## KGa3 (I-4m2, Z = 6, diffraction)
Experimental results
unit-cell volume: 583.3 Å³

## Ti2Ni (E9_3, Fd-3m, 96 atoms per cell)
Experimental results
unit-cell volume: 1447 Å³

## YZn12 (I4/mmm, 26 atoms per cell, diffraction)
Experimental results
unit-cell volume: 409 Å³

## YMn4Cu3O12 (Im-3, Z = 2, diffraction)
Experimental results
unit-cell volume: 381.7 Å³